Computed values

Sr2Ni5Ge4 (Fmmm, no. 69) was studied in r2SCAN, where its nearest neighbours (Ni–Ge) equals 2.35 Å and its nearest neighbours (Sr–Ge) equals 3.22 Å. Ca2B2O5 (P-1, no. 2) was studied in r2SCAN, where its nearest neighbours (B–O) equals 1.35 Å and its nearest neighbours (Ca–O) equals 2.31 Å. Ca2NF (Fd-3m, no. 227) was studied in r2SCAN, where its energy above hull equals 0.0 meV/atom, its cohesive energy equals 4.72 eV/atom and its density equals 3.07 g/cm³. Within r2SCAN, Ac6MoO12 (R-3, no. 148) is found to have an electron mass (in the ab plane) of 11 m_e and an electron mass (along c) of 6.6 m_e. Within r2SCAN+U, Na3UI2Br6 (C2/m) is found to have a magnetisation of 0.027 T. A neutral Al antisite on the Ni site (Al(Ni)) in NbCoNiAl (F-43m, no. 216) (32-atom supercell) was studied in TM, where its density of states within about 0.4 eV of the Fermi level equals 0.729 states/eV per atom, its spin polarisation near the Fermi level equals -30.83 %, its net spin moment of the cell equals 7.888 μB and its largest spin moment on one atom equals 0.915 μB. BaTa2O6 (P-31m) was studied in r2SCANh, where its net magnetic moment equals 0.00 μB/atom. Within r2SCAN50, MgBeMn2Te4 (Cm, no. 8) (uniaxially strained by +4.5% along [010]) is found to have a theoretical band gap of 4.81 eV. SrCdGa4O8 (Imm2, no. 44) was studied in r2SCAN shifted to the HSE06 gap, where its onset of direct absorption at 1 per μm equals 4.09 eV, its theoretical onset above band gap equals 0.14 eV, its onset of direct absorption at 10 per μm equals 4.71 eV, its direct absorption at 589 nm equals 0.00 per μm and its efficiency of an ideal solar cell 0.5 μm thick by direct absorption equals 0.0 %. CB electrons in HgZn2Se3 (Cc, no. 9) was studied in r2SCAN + SOC, where its Seebeck coefficient at 600 K (doping 1e+18 per cm³) equals -275 μV/K and its Seebeck coefficient at 600 K (doping 1e+19 per cm³) equals -114 μV/K. C12H11Cl2HgNOS (P-1) was studied in r2SCAN+rVV10, where its volume equals 11.6 Å³/atom. Within r2SCAN + SOC, VCo2Rh (P4/mmm, no. 123) is found to have an orbital moments (spins along c, V) of -0.016 μB, an orbital moments (spins along c, Co) of 0.069 μB, an orbital moments (spins along c, Rh) of 0.016 μB, an orbital moments (spins along a, V) of -0.017 μB and an orbital moments (spins along a, Co) of 0.061 μB. Within r2SCAN shifted to the HSE06 gap, CuMg14AlO16 (P4/mmm, no. 123) is found to have a theoretical onset above band gap of 1.86 eV, an onset of direct absorption at 10 per μm of 7.02 eV, a direct absorption at 589 nm of 0.00 per μm and an efficiency of an ideal solar cell 0.5 μm thick by direct absorption of 0.1 %. CaPt(BO3)2 (R-3, no. 148) (temperature: 300 K) was studied in r2SCAN, where its median speed (heat carriers along the best direction) equals 2.7 km/s and its median lifetime (heat carriers along the best direction) equals 16 ps. Within r2SCAN, MgSrF2 (R-3m, no. 166) (remark: without LO-TO splitting) is found to have a highest zone-center phonon frequency of 311 cm-1. LiRhNiIn (F-43m) was studied in r2SCAN, where its formation energy equals -0.26 eV/atom. the Ag2ZnI4(1 1 0) surface (Pmn2_1, no. 31) (terminated by I over AgI) was studied in r2SCAN+rVV10, where its outer atoms move out from slab middle (I) equals 0.11 Å. Within r2SCAN, ordered MgGe0.5Si0.5N2 (Pmn2_1, no. 31) is found to have a mean on site force constant (Mg) of 199 N/m, a mean on site force constant (Ge) of 432 N/m, a mean on site force constant (Si) of 519 N/m and a mean on site force constant (N) of 330 N/m. Sr2Zn4Ge3Bi (P-4m2, no. 115) was studied in r2SCAN, where its field gradient Vzz (Sr) equals 2.22 ×10²¹ V/m², its field gradient's asymmetry (Sr) equals 0.31, its quadrupole coupling size (Sr) equals 16.4 MHz, its highest NQR line (Sr) equals 2.71 MHz, its field gradient Vzz (Bi) equals -48.2 ×10²¹ V/m² and its field gradient's asymmetry (Bi) equals 0.00. Within r2SCAN-L, monoclinic Ga2S3 (Cc) (remark: without LO-TO splitting) is found to have a highest zone-center phonon frequency of 395 cm-1. As measured, Ga2S3 (Cc) has a highest zone-centre phonon of 407 cm⁻¹ (powder, Raman scattering). Sm3RuO7 (Amm2) (at 300 K) was studied in r2SCAN, where its lattice thermal conductivity (a) equals 3.4 W/(m K), its lattice thermal conductivity (b) equals 2.4 W/(m K) and its lattice thermal conductivity (c) equals 1.8 W/(m K). Within r2SCAN, SrHfN2 (P4/nmm, no. 129) is found to have a bulk modulus of 122 GPa. Ga replacing Si (Ga(Si)) in CuInSiO4 (Imma, no. 74) (on 1 of 6 sublattice sites) was studied in PBEsol, where its net spin moment of the cell equals 0.927 μB and its largest spin moment on one atom equals 0.241 μB. Pb2InUS6 (R3, no. 146) was studied in r2SCAN+rVV10, where its sizes of spin moments (with spin-orbit coupling, U) equals 1.08 μB.